Calculated properties

Q: What does r²SCAN give for monoclinic KAgInF6 (C2)?
A: The T_CW is 1.2 K.

Q: What does HSE06 with spin–orbit coupling give for electrons in Ba2AgScO4 (P4/mmm)?
A: The max. power factor/τ (T = 300 K) is 13 ×10¹⁰ W/(m K² s), the max. power factor/τ (T = 600 K) is 28 ×10¹⁰ W/(m K² s) and the max. power factor/τ (T = 900 K) is 40 ×10¹⁰ W/(m K² s).

Q: What does HSE06 give for orthorhombic CrMoO4 (Cmmm)?
A: The theoretical smallest direct gap is 1.34 eV.

Q: What does r2SCAN+rVV10 give for monoclinic CaPbInCl5 (C2/c)?
A: The volume is 32.1 Å³ per atom.

Q: What does r2SCAN+rVV10 give for rhombohedral Y8P3Te4S (R-3m)?
A: The second-order elastic constant C11 is 144 GPa, the second-order elastic constant C12 is 37.1 GPa, the second-order elastic constant C13 is 53.9 GPa, the second-order elastic constant C33 is 132 GPa, the second-order elastic constant C44 is 64.8 GPa and the second-order elastic constant C14 is -22.4 GPa.

Q: What does r2SCAN+D4 give for trigonal lithium monosilicide (LiSi) (P3m1)?
A: The volume is 17.5 Å³ per atom.
When LiSi (I41/a) is measured, the volume is 15.70 Å³/atom (293 K, diffraction).

Task: estimate the rSCAN result for D019 Mg3Y.
Answer: N(E) within ~0.4 eV of E_F 0.711 states/eV per atom

Task: estimate the r²SCAN result for trigonal Sc3C2 (P-3m1).
Answer: lattice constant a 3.366 Å, lattice parameter c 8.485 Å, crystal density 3.169 g/cm^3, average nearest-neighbor distance 2.242 Å and shortest distance between scandium and a neighbouring atom 2.196 Å

Q: What does r²SCAN give for rhombohedral PbPd(BO3)2 (R-3)?
A: The shortest B–O distance is 1.38 Å, the shortest Pd–O distance is 2.00 Å and the shortest Pb–O distance is 2.53 Å.

Task: estimate the r2SCAN+rVV10 result for hexagonal CaHfSe3 (P63/mmc) (remark: has imaginary modes).
Answer: most negative phonon frequency -100 cm-1

Task: estimate the r2SCAN+rVV10 shifted to the HSE06 gap result for monoclinic SrMg5Br12 (C2/m).
Answer: long-wavelength refractive index 1.83, electronic contribution to the dielectric constant 3.34, real refractive index (589 nm) 1.86, optical anisotropy Δn in the long-wavelength limit 0.027, birefringence at 589 nm 0.029 and Abbe number 36

Task: estimate the PBEsol result for orthorhombic Sc2Co2Zn(100) surface (Immm) (d_slab = 7.9 Å).
Answer: workfunction 3.97 eV

Task: estimate the r2SCAN+rVV10 result for tetragonal RbTcO2F4 (P-421m).
Answer: ab-plane hole mass 26 m0

Q: What does HSE06 give for tetragonal nickel monosilicide (NiSi) (P4/nmm) (remark: without LO-TO splitting)?
A: The top zone-centre optical mode is 421 cm-1.
As measured, NiSi (Pnma) has a highest zone-centre phonon of 398 cm⁻¹ (film, Raman scattering at room temperature).

Q: What does r²SCAN give for hexagonal HfMn3B2 (P6/mmm)?
A: The formation energy from the elements is -0.38 eV/atom.

Q: What does HSE06 give for Li on Mg's site in Cu2MgSiSe3S (Cm)?
A: The (-/0) acceptor level above the valence band is 0.14 eV and the (-/0) acceptor level below the conduction band is 2.08 eV.

Task: estimate the r2SCAN with spin–orbit coupling result for holes in delafossite CuTaN2 (R-3m) (remark: The undoped crystal's own electrons and holes change the coefficient by 10 μV/K or more up to 10¹⁸ per cm³ at 600 K and up to 10¹⁹ at 900 K, and the second set's often at heavier doping and lower temperature too. Those values hang on the gap, and on giving electrons and holes the same relaxation time. r2SCAN usually makes a gap too narrow. HSE06 gives these bands a gap of 1.45 eV).
Answer: max. power factor/τ (T = 300 K) 31 ×10¹⁰ W/(m K² s), max. power factor/τ (T = 600 K) 73 ×10¹⁰ W/(m K² s) and max. power factor/τ (T = 900 K) 100 ×10¹⁰ W/(m K² s)

Q: What does r2SCAN+U give for monoclinic Sr2CoPtO6 (P21/c)?
A: The strontium 4d density of states at the Fermi energy per eV per strontium atom is 0.055, the cobalt 3d density of states at the Fermi energy per eV per cobalt atom is 0.14, the platinum 5d density of states at the Fermi energy per eV per platinum atom is 1.24 and the oxygen 2p density of states at the Fermi energy per eV per oxygen atom is 0.37.

Task: estimate the HSE06 result for Vac_Y in orthorhombic yttrium(III) selenide (Y2Se3) (Fddd) (Wyckoff position 16g (0.12, 0.12, 0.38)).
Answer: (3-/-) transition level above the valence band 1.06 eV and (3-/-) transition level below the conduction band 1.02 eV

Task: estimate the vdW-DF3-opt2 result for rhombohedral TlGeS (R-3m).
Answer: volume 26.7 Å³ per atom

Q: What does LDA give for hexagonal Ni6Ge2Si (P-62m) (+2% biaxial strain parallel to (0001), zero out-of-plane strain)?
A: The N(E) within ~0.2 eV of E_F is 0.359 states/eV per atom.

Task: estimate the r²SCAN result for rhombohedral Hf3Co8Zn (R3m).
Answer: magnetization 0.69 T and spin polarization of the density of states at the Fermi level -55 %

Task: estimate the r²SCAN result for tetragonal KNaUSiO6(101) surface (P42/m) (on: anion).
Answer: adsorption energy of atomic hydrogen on a surface anion -1.72 eV

Q: What does r2SCAN+U give for Cs2LiMnO4 (Cmc21)?
A: The G-modulus is 12.6 GPa, the elastic modulus is 33.6 GPa, the Poisson coefficient is 0.33, the crystal density is 4.39 g/cm^3, the bulk modulus B is 32.5 GPa and the universal anisotropy is 1.7.